Simulation summary

According to PBEsol, Sc6As2PS3 (C2/m, #12) (remark: without LO-TO splitting) has a highest Γ-point phonon frequency of 341 cm^-1. At the PET-OMat-S (machine-learned potential) level, ZrCu (Pm-3m, #221) (remark: without LO-TO splitting) shows a highest Γ-point phonon frequency of 156 cm^-1. According to PBEsol, InAl4Sb2As3 (I-4m2) (remark: without LO-TO splitting) has a highest Γ-point phonon frequency of 354 cm^-1. At the PBEsol level, Zn2CuAl (Cmmm) (remark: without LO-TO splitting) shows a highest Γ-point phonon frequency of 306 cm^-1. According to MACE-MPA-0 (machine-learned potential), W3S8O (Cmmm, #65) (at 2 gigapascals) (remark: without LO-TO splitting) has a highest Γ-point phonon frequency of 452 cm^-1. According to r2SCAN, wurtzite lithium chloride (remark: without LO-TO splitting) has a highest Γ-point phonon frequency of 375 cm^-1. As measured, LiCl (Fm-3m) has a highest zone-centre phonon of 201 cm⁻¹ (film, far-infrared transmission). At the PBEsol level, SrNiAgZn2 (Cmcm) (remark: without LO-TO splitting) shows a highest Γ-point phonon frequency of 225 cm^-1. At the r2SCAN level, ScYSi4CN6 (P63mc, #186) (remark: has imaginary modes; without LO-TO splitting) shows a highest Γ-point phonon frequency of 993 cm^-1.